Calculated properties

| crystal | space group | functional | bulk modulus K [GPa] | experiment |
|---|---|---|---|---|
| Cu2AlInW4O16 | C2 | HSEsol | 140 | - |
| ScInMo2O8 | P-3m1 | r2SCAN+U | 39 | - |
| Rb2PdCr2Te4 | Fddd | r2SCAN+rVV10 | 19 | - |
| ZrSiS | P4/nmm | rev-vdW-DF2 | 134 | bulk modulus 141 GPa (tetragonal PbFCl-type, high-pressure synchrotron XRD) |
| AlB2-type CrB2 | - | r2SCAN meta-GGA | 228 | bulk modulus 228 GPa |
| Li4CrPaO6 | C2 | r2SCAN+U | 95 | - |
| Li2CeBr6 | P-31m | r2SCAN+rVV10 | 16 | - |
| MgTiZn2 | P4/mmm | r2SCAN meta-GGA | 83 | - |
| Hf3Si3As2Te | Pnma | r2SCAN meta-GGA | 118 | - |
| Mg4PdCu2 | R-3m | r2SCAN meta-GGA | 66 | - |
| PtCu3Al | Imm2 | MACE-MPA-0 (machine-learned potential) | 149 | - |
| BaO | P6_3mc | r2SCAN meta-GGA | 53 | BaO (rock salt, Fm-3m): bulk modulus 75.4 GPa (298 K, adiabatic, Hill average of single-crystal constants, ultrasonic pulse) |
| BaZrAs2 | R-3m | r2SCAN+rVV10 | 70 | - |
| Sc2Nb2O7 | C2/m | PET-OMat-S (machine-learned potential) | 125 | - |
| YPtSi2 | Cmcm | r2SCAN meta-GGA | 137 | - |
| Zn2SnS4 | I-4 | DFT-LDA | 50 | - |
| Mo2Ru5AlB2 | P4/mbm | r2SCAN meta-GGA | 293 | - |
| MnAs2O6 | P-31m | r2SCAN+rVV10 | 161 | - |
| Ba4TiP4 | P-43n | r2SCAN+rVV10 | 45 | - |
| Co6Ga5Ge | Cmmm | r2SCAN meta-GGA | 187 | - |
| PtAgIn4 | P4/mmm | r2SCAN meta-GGA | 77 | - |
| YAlIn2F8 | P-1 | PET-MAD-S 1.6 (machine-learned potential) | 28 | - |
| Ni2Ga2Sn | P-3m1 | r2SCAN meta-GGA | 124 | - |
| VAu4 | I4/m | r2SCAN meta-GGA | 146 | - |